Calculated properties

- AlGaBP3 (P3m1, no. 156): DFT (PBEsol) calculated lowest direct bandgap 1.073 eV
- Na3As-type Na3P: DD-r2SCANH DD-r2SCANH minimum direct gap minus fundamental gap 0.00 eV
- LiGeI3 (Imm2, no. 44): r2SCAN+rVV10 total magnetic moment per atom 0.00 μB per atom
- B2 CdCa (Pm-3m, no. 221): DFT (PBEsol) electronic DOS in a window of about ±0.2 eV centered on the Fermi energy 0.674 states/eV per atom, Fermi velocity averaged over the Fermi surface 6.916 10⁵ m/s
- B3 ZnO, ε_biax = +2% in the (111) plane: DFT (PBEsol) cell volume per atom 12.0 Å3/atom; vs expt.: unstrained ZnO (P63mc): volume = 11.80 Å³/atom (diffraction)
- SnYLiBr6 (P312, no. 149): HSE06+D3 total magnetic moment per atom 0.00 μB per atom
- fluorite CdF2: DFT-LDA cell volume per atom 12.4 Å3/atom; vs expt.: volume = 13.03 Å³/atom (diffraction)
- ZrOSe (P4/nmm): r2SCAN+rVV10 crystallographic density Dx 6.06 g/cm³, cohesive energy 6.52 eV per atom
- Cs2CeI4Cl2 (I4/mmm): r2SCAN+rVV10 crystallographic density Dx 4.35 g/cm³, energy above the convex hull of competing phases 37 meV/atom, cohesive energy 3.44 eV per atom
- Lu2TlF7 (Cmmm, no. 65): r2SCAN meta-GGA formation energy -3.90 eV per atom
- NiRuSi4(101) (P4/mmm, no. 123), t_film = 12.7 Å: r2SCAN meta-GGA (remark: doubtful: the cells may differ in a second way, such as a distortion that only some of them made, so their differences needn't come from the stated change) electronic DOS in a window of about ±0.2 eV centered on the Fermi energy 0.292 states/eV per atom
- rocksalt LiI, uniaxial strain ε = +2% along [001]: DFT (PBE) wavenumber of the lowest-lying optical phonon at the Brillouin zone centre (negative if imaginary) 42.03 cm^-1
- Nb4YN5 (R-3m, no. 166): DFT (PBE) total magnetic moment per atom 0.00 μB per atom
- CaLiSiPN4 (I-4, no. 82): r2SCAN+rVV10 total magnetic moment per atom 0.00 μB per atom
- ordered In0.25Sc0.25Al0.5N (R-3m, no. 166): PBEsol on HSE06 bands + SOC orientation-averaged electron mobility at 300 K 212.0 cm2/V·s, 300 K electron mobility parallel to the basal plane 227.6 cm2/V·s, electron mobility μe in the c direction at 300 K 180.7 cm2/V·s, isotropically averaged hole mobility (T = 300 K) 99.24 cm2/V·s, hole mobility perpendicular to the c axis at 300 K 48.31 cm2/V·s, c-axis hole mobility at 300 K 201.1 cm2/V·s
- Co3ReZr2 (C2/m, no. 12): r2SCAN meta-GGA crystallographic density Dx 10.13 g/cm³, cohesive energy 5.74 eV per atom, DOS at EF 0.73 per eV per atom
- Ge3N4 (P31c), neutral N vacancy (site 4 of 4), 28-atom cell: DFT-LDA (remark: doubtful: the moment doesn't fit the electron count, so bands are partly filled on this k-mesh) total spin magnetic moment of the cell 0.556 μ_B, largest local spin magnetic moment μ_spin 0.113 μ_B
- FeCrLuSi2 (P4/nmm, no. 129): r2SCAN meta-GGA highest magnetic moment on any atom 2.76 μ_B, μ_0M_s 0.00 T, absolute spin polarisation at the Fermi level 0.0 %, energy by which FM order is favored over the best competing order -150 meV per magnetic atom
- K4HI3 (Pm-3m, no. 221): AM05 electron effective mass m* 0.63 m_e
- Co3HfB2 (R-3m, no. 166): r2SCAN meta-GGA energy above the convex hull of competing phases 32 meV/atom, DOS at EF 0.31 per eV per atom
- ordered Ga0.25Al0.75Sb(11-20) (R3m, no. 160), t_film = 8.7 Å: r2SCAN+D3(BJ) calculated energy gap 0.88 eV
- NaLi2P (Fm-3m): WC electron effective mass m* 0.31 m_e
- Al2Zr4CN (P-3m1, no. 164), C-site O (OC), 1 out of 4: optB88-vdW electronic DOS in a window of about ±0.4 eV centered on the Fermi energy 0.383 states/eV per atom
- α-quartz SiO2 (P3221), -1.2% biaxial strain in the (0001) plane: HSE06@PBE calculated lowest direct bandgap 7.885 eV; vs expt.: unstrained SiO2 (P42/mnm): optical gap = 8.75 eV (single crystal, 290 K, optical absorption threshold)